Computed values

r2SCAN meta-GGA predicts that hcp Ru (space group P6₃/mmc, #194) (evaluated at temperature T = 600 K) (remark: metallic, and in good metals electrons carry most of the heat; the lattice part leaves out scattering by electrons, so may be too high) has a phononic part of the thermal conductivity for heat flow along the crystallographic a axis of 25 W/m·K, a κL along b of 25 W/m·K and a lattice thermal conductivity along the c axis of 41 W/m·K.
r2SCAN+rVV10 predicts that AgAl₅Se₈ (space group P4̄2m, #111) (evaluated at temperature T = 600 K) has a lattice thermal conductivity κL of 1.3 W/m·K, a κL (isotopically pure) of 1.3 W/m·K, a κL at 100 nm grain size of 1.1 W/m·K, a phonon thermal diffusivity of 0.78 mm²/s, an isochoric heat capacity per unit volume of 1.65 MJ/(m³ K) and a Cv-weighted anharmonic phonon linewidth as % of frequency of 3.9.
r2SCAN+U gives Ca2MnGaO5 (space group Pnma) (at 600 K) a phononic part of the thermal conductivity for heat flow along the crystallographic a axis of 2.5 W/m·K, a κL along b of 2.1 W/m·K and a lattice thermal conductivity along the c axis of 2.5 W/m·K.
r2SCAN meta-GGA predicts that alpha-quartz GeO₂ (space group P3₁21, #152) (evaluated at temperature T = 300 K) has a phononic part of the thermal conductivity for heat flow along the crystallographic a axis of 5.2 W/m·K, a κL along b of 5.2 W/m·K and a lattice thermal conductivity along the c axis of 11 W/m·K. Experiment gives GeO2 (P42/mnm) a thermal conductivity of 52.9 W/(m K) (film, 1100 nm, along c, 300 K, time-domain thermoreflectance).
r2SCAN+U predicts that GaCrWO₆ (space group P4₂nm, #102) (evaluated at temperature T = 600 K) has a lattice thermal conductivity κL of 5.4 W/m·K, a κL (isotopically pure) of 5.4 W/m·K, a κL at 100 nm grain size of 4.0 W/m·K, a phonon thermal diffusivity of 1.5 mm²/s, an isochoric heat capacity per unit volume of 3.64 MJ/(m³ K) and a Cv-weighted anharmonic phonon linewidth as % of frequency of 3.9.
r2SCAN meta-GGA predicts that rhombohedral Cr₂S₃ (evaluated at temperature T = 300 K) has a lattice thermal conductivity κL of 15 W/m·K, a κL (isotopically pure) of 16 W/m·K, a κL at 100 nm grain size of 8.2 W/m·K, a phonon thermal diffusivity of 7.3 mm²/s, an isochoric heat capacity per unit volume of 2.11 MJ/(m³ K) and a Cv-weighted anharmonic phonon linewidth as % of frequency of 0.54. Experimentally, Cr2S3 (phase not stated) has a thermal conductivity of 2.43 W/(m K).
r2SCAN meta-GGA gives HfF4 (space group P21/c) (at 300 K) a lattice thermal conductivity κL of 4.7 W/m·K, a κL (isotopically pure) of 4.7 W/m·K, a κL at 100 nm grain size of 3.6 W/m·K, a phonon thermal diffusivity of 1.6 mm²/s, an isochoric heat capacity per unit volume of 2.89 MJ/(m³ K) and a Cv-weighted anharmonic phonon linewidth as % of frequency of 2.4.
r2SCAN meta-GGA predicts that K₃SmGa₃B₁₂S₁₂I (space group P6₃22, #182) (evaluated at temperature T = 300 K) has a phononic part of the thermal conductivity for heat flow along the crystallographic a axis of 0.36 W/m·K, a κL along b of 0.36 W/m·K and a lattice thermal conductivity along the c axis of 0.67 W/m·K.
r2SCAN meta-GGA predicts that GaAlP2 (space group R3m) (at 300 K) has a phononic part of the thermal conductivity for heat flow along the crystallographic a axis of 60 W/m·K, a κL along b of 60 W/m·K and a lattice thermal conductivity along the c axis of 46 W/m·K.
r2SCAN meta-GGA gives La₂Pt₂O₅ (space group P4₂/m, #84) (evaluated at temperature T = 600 K) a lattice thermal conductivity κL of 4.1 W/m·K, a κL (isotopically pure) of 4.2 W/m·K, a κL at 100 nm grain size of 3.1 W/m·K, a phonon thermal diffusivity of 1.5 mm²/s, an isochoric heat capacity per unit volume of 2.76 MJ/(m³ K) and a Cv-weighted anharmonic phonon linewidth as % of frequency of 2.2.
r2SCAN meta-GGA predicts that Ca4BiAsO (space group I4mm) (at 300 K) has a lattice thermal conductivity κL of 2.9 W/m·K, a κL (isotopically pure) of 2.9 W/m·K, a κL at 100 nm grain size of 2.0 W/m·K, a phonon thermal diffusivity of 1.9 mm²/s, an isochoric heat capacity per unit volume of 1.55 MJ/(m³ K) and a Cv-weighted anharmonic phonon linewidth as % of frequency of 2.2.
r2SCAN+U gives MgNiF₄ (space group I4₁md, #109) (evaluated at temperature T = 600 K) a lattice thermal conductivity κL of 6.4 W/m·K, a κL (isotopically pure) of 6.5 W/m·K, a κL at 100 nm grain size of 5.5 W/m·K, a phonon thermal diffusivity of 1.8 mm²/s, an isochoric heat capacity per unit volume of 3.57 MJ/(m³ K) and a Cv-weighted anharmonic phonon linewidth as % of frequency of 3.2.